w-indium mononitride
functional: DFT-HSE06
computed Eg: 0.73 eV
observed: band gap = 0.7 eV (wurtzite, 298 K, approximate)

Zn2SSe in P3m1, -0.8% biaxial strain in the (0001) plane
functional: Stillinger-Weber (force field)
lowest zone-center optical phonon frequency (negative if imaginary): 97.99 cm⁻¹

TaTiC2 in P4/mmm
functional: DFT-PBE
density of electronic states g(E) within roughly 0.2 eV on either side of the Fermi level: 0.294 states/eV per atom
mean magnitude of the group velocity on the Fermi surface: 6.943 10⁵ m/s

CuRh3 in Pm-3m
functional: DFT-PBEsol
remark: doubtful
density of electronic states g(E) within roughly 0.4 eV on either side of the Fermi level: 1.489 states/eV per atom

LuNi2Si2 in P4/nmm, spin-restricted
functional: DFT-r2SCAN
density: 8.19 g/cm^3
crystal binding energy relative to isolated atoms: 5.44 eV atom⁻¹
density of states at the Fermi energy: 0.471 per eV per atom

BeGaBS4 in I-4
functional: HSEsol
computed Eg: 3.15 eV

RhGa3 in Pm-3m, in the unit cell of RhAl3
functional: WC
remark: doubtful
mean magnitude of the group velocity on the Fermi surface: 4.641 10⁵ m/s

NaOH·H2O in Cc
functional: PBE0
net magnetization: 0.00 μB/atom

LuIrC2 in Amm2
functional: a learned potential, at 300 K with vibrations, on a structure that the potential relaxed and DFT didn't
vibrationally corrected equilibrium volume at room temperature (machine learning interatomic potential): 12.81 Å³/atom

(11-20) LiBSe2 surface in P3m1, 8.8 Å slab
functional: HSE06@PBE
computed Eg: 2.18 eV

Ni2Mn3F10 in C2/m
functional: r²SCAN+U
density: 4.35 g/cm^3
decomposition energy (negative if stable): 40 meV/atom

rock-salt sodium fluoride
functional: DFT-PBEsol
speed of sound (longitudinal, polycrystalline): 5.747 km/s
isotropic aggregate VS: 3.383 km/s
Debye temperature from elastic constants: 482.3 K
observed: longitudinal speed of sound = 5.66 km/s (rock salt, polycrystal), transverse speed of sound = 3.323 km/s (NaCl structure, polycrystal, derived from elastic constants and density, VRH average), Debye temperature = 491.5 K (from elastic constants, ultrasonic elastic constants at low temperature)

ThMn2As2 in I4/mmm
functional: DFT-r2SCAN
density: 8.41 g/cm^3
decomposition energy (negative if stable): 88 meV/atom
crystal binding energy relative to isolated atoms: 4.41 eV atom⁻¹
density of states at the Fermi energy: 0.37 per eV per atom

ScAl2N3 in P3m1, [0001] axis strained by +3%, remaining dimensions unchanged
functional: DFT-PBEsol
remark: doubtful
harmonic mean of the directional hole effective masses: 0.995 m_0

TiTaCo4Al2 in P4/mmm
functional: DFT-r2SCAN
density: 8.53 g/cm^3
crystal binding energy relative to isolated atoms: 5.39 eV atom⁻¹
density of states at the Fermi energy: 0.335 per eV per atom

zinc-blende boron monophosphide in F-43m, +1% [111] uniaxial strain
functional: DFT-PBEsol
Hill-averaged shear modulus GH: 161.4 GPa
Young's modulus (Voigt–Reuss–Hill average): 364.8 GPa
ΔE vs. the undeformed cell: 1.436 meV/atom
uniaxial stress (tension positive): 4.022 GPa
ν_VRH: 0.130
observed: unstrained BP (F-43m): shear modulus = 136 GPa, Young's modulus = 362 GPa (polycrystal, nanoindentation), Poisson's ratio = 0.19